Simulation summary

BaHf4(PO4)6 [R-3] by DFT-r2SCAN → isochoric molar heat capacity at 50 K 112 J/(mol K), isochoric molar heat capacity at 100 K 259 J/(mol K), isochoric molar heat capacity at 200 K 455 J/(mol K), isochoric molar heat capacity at 298 K 574 J/(mol K), isochoric molar heat capacity at 600 K 752 J/(mol K), isochoric molar heat capacity at 1000 K 822 J/(mol K)
orthorhombic perovskite barium hafnium sulfide (BaHfS3) by DFT-r2SCAN → isochoric molar heat capacity at 50 K 43.0 J/(mol K), isochoric molar heat capacity at 100 K 80.0 J/(mol K), isochoric molar heat capacity at 200 K 108.0 J/(mol K), isochoric molar heat capacity at 298 K 116.5 J/(mol K), isochoric molar heat capacity at 600 K 122.5 J/(mol K), isochoric molar heat capacity at 1000 K 124.0 J/(mol K) [lab value: heat capacity = 122.3 J/(mol K) (powder, 298.15 K, low-temperature calorimetry)]
MgZrPt2Sb2 [I-42d] by DFT-r2SCAN → isochoric molar heat capacity at 50 K 47.4 J/(mol K), isochoric molar heat capacity at 100 K 100.8 J/(mol K), isochoric molar heat capacity at 200 K 133.8 J/(mol K), isochoric molar heat capacity at 298 K 142.2 J/(mol K), isochoric molar heat capacity at 600 K 147.6 J/(mol K), isochoric molar heat capacity at 1000 K 148.8 J/(mol K)
KPrSiS4 [P21] by r2SCAN+rVV10 → isochoric molar heat capacity at 50 K 46.9 J/(mol K), isochoric molar heat capacity at 100 K 94.5 J/(mol K), isochoric molar heat capacity at 200 K 137.2 J/(mol K), isochoric molar heat capacity at 298 K 154.0 J/(mol K), isochoric molar heat capacity at 600 K 168.7 J/(mol K), isochoric molar heat capacity at 1000 K 172.2 J/(mol K)
Nb2BN [Cmcm] by DFT-r2SCAN → isochoric molar heat capacity at 50 K 6.4 J/(mol K), isochoric molar heat capacity at 100 K 26.8 J/(mol K), isochoric molar heat capacity at 200 K 57.2 J/(mol K), isochoric molar heat capacity at 298 K 74.4 J/(mol K), isochoric molar heat capacity at 600 K 92.0 J/(mol K), isochoric molar heat capacity at 1000 K 96.8 J/(mol K)
CaSeO3 [P21/c] by DFT-r2SCAN → isochoric molar heat capacity at 50 K 17.5 J/(mol K), isochoric molar heat capacity at 100 K 47.0 J/(mol K), isochoric molar heat capacity at 200 K 80.5 J/(mol K), isochoric molar heat capacity at 298 K 97.0 J/(mol K), isochoric molar heat capacity at 600 K 115.5 J/(mol K), isochoric molar heat capacity at 1000 K 121.0 J/(mol K)
Tl2CrO4 [C2/m] by DFT-r2SCAN → isochoric molar heat capacity at 50 K 68.6 J/(mol K), isochoric molar heat capacity at 100 K 95.2 J/(mol K), isochoric molar heat capacity at 200 K 123.2 J/(mol K), isochoric molar heat capacity at 298 K 139.3 J/(mol K), isochoric molar heat capacity at 600 K 161.7 J/(mol K), isochoric molar heat capacity at 1000 K 169.4 J/(mol K)
CrAsTe [P213] by DFT-r2SCAN → isochoric molar heat capacity at 50 K 20.4 J/(mol K), isochoric molar heat capacity at 100 K 47.1 J/(mol K), isochoric molar heat capacity at 200 K 65.4 J/(mol K), isochoric molar heat capacity at 298 K 70.5 J/(mol K), isochoric molar heat capacity at 600 K 73.8 J/(mol K), isochoric molar heat capacity at 1000 K 74.4 J/(mol K)
delafossite AgScO2 [R-3m] by DFT-r2SCAN → isochoric molar heat capacity at 50 K 18.4 J/(mol K), isochoric molar heat capacity at 100 K 36.4 J/(mol K), isochoric molar heat capacity at 200 K 65.2 J/(mol K), isochoric molar heat capacity at 298 K 80.0 J/(mol K), isochoric molar heat capacity at 600 K 94.0 J/(mol K), isochoric molar heat capacity at 1000 K 97.6 J/(mol K)
Ba3DyRu2O9 [P6_3/mmc] by DFT-r2SCAN → isochoric molar heat capacity at 50 K 76 J/(mol K), isochoric molar heat capacity at 100 K 160 J/(mol K), isochoric molar heat capacity at 200 K 260 J/(mol K), isochoric molar heat capacity at 298 K 308 J/(mol K), isochoric molar heat capacity at 600 K 354 J/(mol K), isochoric molar heat capacity at 1000 K 366 J/(mol K)
Sr2BiRuO6 [P21/c] by DFT-r2SCAN → isochoric molar heat capacity at 50 K 51 J/(mol K), isochoric molar heat capacity at 100 K 111 J/(mol K), isochoric molar heat capacity at 200 K 181 J/(mol K), isochoric molar heat capacity at 298 K 211 J/(mol K), isochoric molar heat capacity at 600 K 238 J/(mol K), isochoric molar heat capacity at 1000 K 245 J/(mol K)
CaPtGeO6 [P-31c] by DFT-r2SCAN → isochoric molar heat capacity at 50 K 21.6 J/(mol K), isochoric molar heat capacity at 100 K 63.9 J/(mol K), isochoric molar heat capacity at 200 K 129.6 J/(mol K), isochoric molar heat capacity at 298 K 167.4 J/(mol K), isochoric molar heat capacity at 600 K 207.0 J/(mol K), isochoric molar heat capacity at 1000 K 217.8 J/(mol K)
ZnIn2Te2Se2 [C2] by r2SCAN+rVV10 → isochoric molar heat capacity at 50 K 77.0 J/(mol K), isochoric molar heat capacity at 100 K 130.9 J/(mol K), isochoric molar heat capacity at 200 K 161.0 J/(mol K), isochoric molar heat capacity at 298 K 168.0 J/(mol K), isochoric molar heat capacity at 600 K 172.9 J/(mol K), isochoric molar heat capacity at 1000 K 174.3 J/(mol K)
CdInPSe [R3m] by r2SCAN+rVV10 → isochoric molar heat capacity at 50 K 36.8 J/(mol K), isochoric molar heat capacity at 100 K 64.0 J/(mol K), isochoric molar heat capacity at 200 K 86.4 J/(mol K), isochoric molar heat capacity at 298 K 93.2 J/(mol K), isochoric molar heat capacity at 600 K 98.0 J/(mol K), isochoric molar heat capacity at 1000 K 99.2 J/(mol K)
ordered Cd0.5Zn0.5S [Cm] by DFT-r2SCAN → isochoric molar heat capacity at 50 K 14.8 J/(mol K), isochoric molar heat capacity at 100 K 28.0 J/(mol K), isochoric molar heat capacity at 200 K 41.4 J/(mol K), isochoric molar heat capacity at 298 K 45.8 J/(mol K), isochoric molar heat capacity at 600 K 48.8 J/(mol K), isochoric molar heat capacity at 1000 K 49.4 J/(mol K)
AgCrTeF2 [P4/mmm] by DFT-r2SCAN → isochoric molar heat capacity at 50 K 39.5 J/(mol K), isochoric molar heat capacity at 100 K 74.5 J/(mol K), isochoric molar heat capacity at 200 K 103.0 J/(mol K), isochoric molar heat capacity at 298 K 113.5 J/(mol K), isochoric molar heat capacity at 600 K 121.5 J/(mol K), isochoric molar heat capacity at 1000 K 123.5 J/(mol K)